## CuWAl6 (space group P4/mmm)
SevenNet-l3i5 (machine-learned potential) results
compression modulus: 121 GPa

## lanthanum fluoride (LaF3) (space group P6_3/mmc)
optB86b-vdW results
V/N: 13.7 Å3/atom
expt.: volume = 13.70 Å³/atom (diffraction)